Simulation summary

Formula & Symmetry & System & Theory & Remark & Theoretical band gap [eV] & expt. \\
\hline
Sn12PoS23 & P1 & - & HSE06+D3 & - & 0.8 & - \\
monoclinic CoCu$_{2}$F$_{6}$ & C2/m, #12 & - & r2SCAN+U & - & 2.7 & - \\
Rb3Ca2CdF9 & P-3m1 & - & DFT-r2SCAN & - & 6.2 & - \\
monoclinic HfCu$_{2}$Sr$_{2}$Se$_{5}$ & C2/m, #12 & - & DFT-HSE06 & - & 0.8 & - \\
monoclinic PaRb$_{2}$F$_{7}$ & C2/c, #15 & - & DFT-HSE06 & - & 6.4 & - \\
monoclinic OsTlKCl$_{6}$ & C2, #5 & - & DFT-HSE06 & - & 1.6 & - \\
YAlSe3 & P21/c & - & DFT-HSE06 & - & 2.6 & - \\
tetragonal ZrScMg & P4/nmm, #129 & (001) face, t$_{film}$ = 13.4 Å & DFT-HSE06 & - & 0.0 & - \\
orthorhombic Fr$_{2}$P$_{2}$S$_{6}$ & Immm, #71 & - & DFT-HSE06 & - & 3.0 & - \\
monoclinic SnCu$_{4}$SiS$_{6}$ & Cm, #8 & - & DFT-PBEsol & - & 0.0 & Cu2Sn0.5Si0.5S3 (alloy, Cc): band gap 1.4 eV \\
Ba2NF & R-3m & (10-10) surface, 3.4 Å film & DFT (LDA) & doubtful: the gap is so narrow that the bands may be crossed or inverted & 0.0 & - \\
Na3NiPd2O6 & C2/m & - & DFT-HSE06 & - & 0.7 & - \\
monoclinic Na$_{4}$H$_{4}$TeS$_{3}$ & Cm, #8 & - & DD-PBE0 & - & 2.2 & - \\
α-GaO$_{2}$H & - & - & DFT-HSE06 & - & 5.5 & GaO2H (α, orthorhombic, Pnma): optical gap 5.27 eV (direct allowed, sol-gel film on quartz annealed at 300 C, UV-VIS absorption) \\
orthorhombic ZnRu$_{3}$Nb$_{2}$ & Cmmm, #65 & - & DFT-r2SCAN & - & 0.0 & - \\
YFeNi4 & Cmmm & - & DFT-r2SCAN & - & 0.0 & - \\
trigonal SnLaCsI$_{6}$ & P312, #149 & - & DFT-HSE06 & - & 3.4 & - \\
trigonal In$_{4}$HgTe$_{3}$ & P$\bar{3}$m1, #164 & - & DFT-HSE06 & - & 0.0 & - \\
SrLaIr & Cmcm & - & HSEsol & - & 0.0 & - \\
PtS$_{1.257}$Se$_{0.743}$ & P$\bar{3}$m1, #164 & disordered solid solution & DFT-HSE06 & - & 0.8 & - \\
triclinic C$_{16}$H$_{16}$O$_{3}$ & P$\bar{1}$, #2 & - & DFT-HSE06 & - & 4.5 & - \\
rhombohedral CeNa$_{8}$O$_{6}$ & R$\bar{3}$, #148 & - & DFT-r2SCAN & - & 2.7 & - \\
K3Pm2TbTe6 & C2/m & - & DFT-HSE06 & 4f levels left out & 1.9 & - \\
cubic InMg$_{6}$LiO$_{8}$ & Fm$\bar{3}$m, #225 & - & r2SCANh & - & 5.4 & - \\
hexagonal NiMn$_{3}$ & P6$_{3}$/mmc, #194 & - & DFT-r2SCAN & - & 0.0 & - \\
CaZrO3 & Cmcm & - & DFT-HSE06 & - & 5.2 & - \\
NiTi2NbN5 & Cm & - & DFT-r2SCAN & - & 0.8 & - \\
monoclinic WLuO$_{4}$ & P2/c, #13 & at a pressure of 5 GPa & DFT-HSE06 & doubtful: the run may have ended in a false, metastable or unconverged electronic or spin state & 0.0 & - \\
orthorhombic SnCdPb$_{2}$Te$_{4}$ & Cccm, #66 & uniaxial strain ε = +1.6% along [100] & DFT-HSE06 & - & 0.0 & - \\
monoclinic MoLaN$_{3}$ & Cm, #8 & - & DFT-HSE06 & - & 0.8 & - \\
Pb2InGaTe5 & P21/c & - & r2SCAN+rVV10 & - & 1.2 & - \\
SiTe2 & P21/c & - & r2SCAN+rVV10 & - & 1.0 & - \\